crystal & symmetry & case & functional & remark & result & experiment \\
\hline
MgPdF4 & Cmmm & - & DFT-HSE06 & - & calculated energy band gap 3.96 eV & - \\
hexagonal TiTaGaN & P-6m2 & - & DFT-r2SCAN & - & resistivity–mean free path product along the worst axis 33.8 ×10⁻¹⁶ Ω m² & - \\
HgZnSSe & P63mc & - & DFT-PBEsol & without LO-TO splitting & highest optical phonon frequency at Γ 320 cm⁻¹ & - \\
BaSbO(BO3) & Pnma & holes & HSE06 with spin–orbit coupling & - & absolute Seebeck coefficient S(T = 300 K) at doping level N = 1e+18 cm⁻³ 745 μV K⁻¹; absolute Seebeck coefficient S(T = 300 K) at doping level N = 1e+19 cm⁻³ 546 μV K⁻¹; absolute Seebeck coefficient S(T = 300 K) at doping level N = 1e+20 cm⁻³ 347 μV K⁻¹; absolute Seebeck coefficient S(T = 300 K) at doping level N = 1e+21 cm⁻³ 145 μV K⁻¹ & - \\
Aurivillius-phase Bi2W2O9 & Pbcn & point defect Sn_{Bi} & r2SCAN with HSE06 band edges & - & zero-phonon line energy E_ZPL for capture of a hole by the defect with charge -1 2.19 eV; structural relaxation energy after a defect of charge -1 captures a hole 1.01 eV; mean phonon energy Eph for capture of a hole by the -1 charge state 53 meV; lower bound on the electron–phonon coupling strength (Huang–Rhys S) for hole capture at defect charge -1 18.9; crossing-point barrier for nonradiative multiphonon hole capture by the center in charge state -1 0.35 eV; emission peak energy for radiative hole capture in charge state -1 1.18 eV & - \\
rhombohedral Sc2Fe3Co & R-3m & - & DFT-r2SCAN & metallic, and in good metals electrons carry most of the heat & bulk-to-shear modulus ratio 1.68; longitudinal sound velocity 6.15 km s⁻¹; transverse elastic wave velocity vt 3.54 km s⁻¹; mean sound velocity vm 3.93 km s⁻¹; Debye temperature θD 480 K; minimum phonon thermal conductivity 1.2 W/(m·K) & - \\
tetragonal Ti2VNi & P4/mmm & - & r2SCAN with spin–orbit coupling & - & orbital magnetic moment of vanadium with spins along c -0.016 μB; orbital moment μL of V for spins parallel to the a axis -0.015 μB & - \\
rhombohedral Li3CuCl4 & R3m & - & vdW-DF2 & - & mean atomic volume 21.2 Å3/atom & - \\
cubic Mg2NiRh & Fm-3m & - & DFT-r2SCAN & - & Ni-3d N(EF) per eV per Ni atom 0.65; Rh-4d N(EF) per eV per Rh atom 0.51 & - \\
Tl3AsS3 & R3m & - & DFT-r2SCAN & - & bandgap (r2SCAN, SOC not included) 1.19 eV & - \\
Sc3Rh2Si4 & Pnma & - & DFT-r2SCAN & - & formation enthalpy -1.02 eV atom⁻¹ & - \\
SrY2Si3O10 & P-1 & at 300 K & DFT-r2SCAN & - & heat-carrier mean free path (median) 19 nm; median heat-carrier speed 2.9 km s⁻¹; median lifetime of heat-carrying phonons 5.9 ps & - \\
rhombohedral Ag3NSeO3 & R3c & - & r2SCAN with spin–orbit coupling & The undoped crystal's own electrons and holes change the coefficient by 10 μV/K or more up to 10¹⁹ per cm³ at 900 K, and the second set's often at heavier doping and lower temperature too. Those values, of which some even have their sign reversed, hang on the gap, and on giving electrons and holes the same relaxation time. r2SCAN usually makes a gap too narrow. HSE06 gives these bands a gap of 1.84 eV & intrinsic thermopower at 600 K -573 μV K⁻¹; intrinsic thermopower at 900 K -417 μV K⁻¹ & - \\
rhombohedral KPbCo2Cl8 & R-3 & - & r2SCAN+U+rVV10 & - & mean atomic volume 26.4 Å3/atom & - \\
SrMoF6 & I4/m & +1% uniaxial strain along [110] & DFT-r2SCAN & - & mean ε_trans -0.014 % & - \\
rhombohedral Pd15P2 (3-1-21) surface & R-3 & - & DFT-r2SCAN & - & γ_surf 1.49 J m-2 & - \\
tetragonal ZnCoSe2 & P-4m2 & - & HSE12s & - & calculated energy band gap 2.81 eV & - \\
CeMg2Si2-type BaPd2As2 & - & - & vdW-DF2 & - & softest optical mode frequency at q = 0 (negative if unstable) 55.37 cm⁻¹ & - \\
orthorhombic Y3CrS6 & Pnnm & at 600 K & DFT-r2SCAN & - & wavenumber below which modes carry 50% of the heat in a polycrystal with 100 nm grains 77 cm⁻¹; wavenumber below which modes carry 90% of the heat in a polycrystal with 100 nm grains 178 cm⁻¹ & - \\
YAuAl & Pnma & (101) surface, ending in Y2Au over Al & DFT-r2SCAN & - & γ_surf 1.17 J m-2 & - \\
tetragonal Ta5Mo4Pt & P4/mmm & - & DFT-r2SCAN & - & resistivity–mean free path product along the worst axis 17.8 ×10⁻¹⁶ Ω m² & - \\
cubic Ba2LuPaO6 & Fm-3m & - & DFT-HSE06 & - & calculated lowest direct bandgap 5.40 eV; calculated Eg (with SOC) 5.15 eV; calculated SOC-corrected minimum direct gap 5.18 eV & - \\
cubic RbMnF3 & - & - & revPBE & - & length of lattice vector a 4.370 Å & a = 4.25 Å \\
antiferroelectric KCN & - & +4.5% shear strain between [001] and [100] & DFT-r2SCAN & - & softest optical mode frequency at q = 0 (negative if unstable) 55.96 cm⁻¹; one-third of the trace of the high-frequency dielectric tensor 2.026; long-wavelength index of refraction (isotropic average) 1.423 & unstrained KCN (cubic, Fm-3m): refractive index = 1.41 (at 589 nm) \\